| crystal | symmetry | case | functional | result | measured |
|---|---|---|---|---|---|
| AlB2-type niobium diboride | P6/mmm, hexagonal | - | PBEsol | elastic constant C13 190.4 GPa; elastic constant C33 478.6 GPa; elastic constant C44 236.6 GPa; Poisson's ratio (Hill average) 0.204; longitudinal speed of sound in a polycrystal 9.285 km/s; transverse speed of sound in a polycrystal 5.659 km/s | - |
| Rh2CuAl intermetallic | P4/mmm, tetragonal | - | PBEsol | elastic constant C13 181.5 GPa; elastic constant C33 293.3 GPa; elastic constant C44 135.1 GPa; Poisson's ratio (Hill average) 0.321; longitudinal speed of sound in a polycrystal 5.924 km/s; transverse speed of sound in a polycrystal 3.042 km/s | - |
| D022 TaAl3 | I4/mmm | - | PBEsol | elastic constant C13 59.28 GPa; elastic constant C33 290.4 GPa; elastic constant C44 109.8 GPa; Poisson's ratio (Hill average) 0.188; longitudinal speed of sound in a polycrystal 6.398 km/s; transverse speed of sound in a polycrystal 3.964 km/s | - |
| TaMo2 intermetallic | I4/mmm, tetragonal | - | r2SCAN | elastic constant C13 158.2 GPa; elastic constant C33 429.8 GPa; elastic constant C44 100.6 GPa; Drude plasma energy (mean over directions) 6.941 eV; Drude plasma energy (in the basal plane) 7.185 eV; Drude plasma energy (along c) 6.425 eV | - |
| palladium silver tin antimonide (PdAgSnSb) | P3m1, trigonal | - | PBEsol | elastic constant C13 60.26 GPa; elastic constant C33 152.4 GPa; elastic constant C44 33.80 GPa; Drude plasma energy (mean over directions) 6.297 eV; Drude plasma energy (in the basal plane) 6.816 eV; Drude plasma energy (along c) 5.102 eV | - |
| KSnP | P63mc | - | PBEsol | elastic constant C13 15.83 GPa; elastic constant C33 47.55 GPa; elastic constant C44 17.04 GPa; Poisson's ratio (Hill average) 0.237; longitudinal speed of sound in a polycrystal 4.006 km/s; transverse speed of sound in a polycrystal 2.353 km/s | - |
| Ti2RuMo intermetallic | P4/mmm, tetragonal | - | PBEsol | elastic constant C13 134.3 GPa; elastic constant C33 342.7 GPa; elastic constant C44 75.21 GPa; Drude plasma energy (mean over directions) 6.749 eV; Drude plasma energy (in the basal plane) 6.932 eV; Drude plasma energy (along c) 6.367 eV | - |
| TiCoCuAl | P4mm | - | PBEsol | elastic constant C13 136.4 GPa; elastic constant C33 216.7 GPa; elastic constant C44 102.2 GPa; Drude plasma energy (mean over directions) 4.189 eV; Drude plasma energy (in the basal plane) 4.428 eV; Drude plasma energy (along c) 3.664 eV | - |
| beta-H2CdO2 | - | (0001)-plane biaxial strain: -0.8% | PBE+D3(BJ) | elastic constant C13 23.80 GPa; elastic constant C33 56.52 GPa; elastic constant C44 17.42 GPa; energy relative to the unstrained cell 0.621 meV/atom; mean in-plane stress, positive in tension -1.158 GPa; Poisson's ratio (Hill average) 0.298 | - |
| ruthenium palladium silicide (RuPdSi2) | P4/mmm, tetragonal | - | r2SCAN+SOC | elastic constant C13 185.5 GPa; elastic constant C33 225.2 GPa; elastic constant C44 50.15 GPa; Poisson's ratio (Hill average) 0.385; longitudinal speed of sound in a polycrystal 5.803 km/s; transverse speed of sound in a polycrystal 2.511 km/s | - |
| HfWCN | P3m1, trigonal | - | PBEsol | elastic constant C13 120.2 GPa; elastic constant C33 788.7 GPa; elastic constant C44 165.6 GPa; Drude plasma energy (mean over directions) 3.666 eV; Drude plasma energy (in the basal plane) 4.383 eV; resistivity times mean free path, ρλ (mean over directions) 15.44 10⁻¹⁶ Ω m² | - |
| alpha-Ti | P63/mmc | - | PBEsol | elastic constant C13 83.35 GPa; elastic constant C33 197.1 GPa; elastic constant C44 41.49 GPa; Poisson's ratio (Hill average) 0.333; longitudinal speed of sound in a polycrystal 6.150 km/s; transverse speed of sound in a polycrystal 3.079 km/s | C13 = 68 GPa (hcp, single crystal, 73 K), C33 = 181 GPa (α (hcp), single crystal, 298 K), C44 = 47 GPa (hexagonal, single crystal, 298 K), Poisson's ratio = 0.321 (isotropic), longitudinal speed of sound = 6.07 km/s (polycrystal, 295 K), transverse speed of sound = 3.12 km/s |
| ZnSiN2 | P3m1 | - | PBE | elastic constant C13 76.85 GPa; elastic constant C33 367.5 GPa; elastic constant C44 72.17 GPa; Poisson's ratio (Hill average) 0.268; longitudinal speed of sound in a polycrystal 7.850 km/s; transverse speed of sound in a polycrystal 4.420 km/s | - |
| Lu | P63/mmc | - | PBEsol | elastic constant C13 23.95 GPa; elastic constant C33 103.8 GPa; elastic constant C44 34.06 GPa; Poisson's ratio (Hill average) 0.218; longitudinal speed of sound in a polycrystal 3.050 km/s; transverse speed of sound in a polycrystal 1.833 km/s | C13 = 28.3 GPa (hcp, single crystal, 77.2 K), C33 = 80.86 GPa (hcp, single crystal, 300 K), C44 = 26.79 GPa (hcp, single crystal, 300 K, adiabatic), Poisson's ratio = 0.261 (298 K), longitudinal speed of sound = 2.765 km/s (293 K), transverse speed of sound = 1.574 km/s (293 K) |
| GeC | R-3m | -1.2% uniaxial strain along [0001] | PBEsol | elastic constant C13 44.72 GPa; elastic constant C33 451.0 GPa; elastic constant C44 99.94 GPa; energy relative to the unstrained cell 2.421 meV/atom; uniaxial stress, positive in tension -5.095 GPa; Poisson's ratio (Hill average) 0.188 | - |
| BeCdSSe | P3m1 | - | optB86b-vdW | elastic constant C13 40.71 GPa; elastic constant C33 156.5 GPa; elastic constant C44 21.74 GPa; Poisson's ratio (Hill average) 0.326; longitudinal speed of sound in a polycrystal 4.482 km/s; transverse speed of sound in a polycrystal 2.275 km/s | - |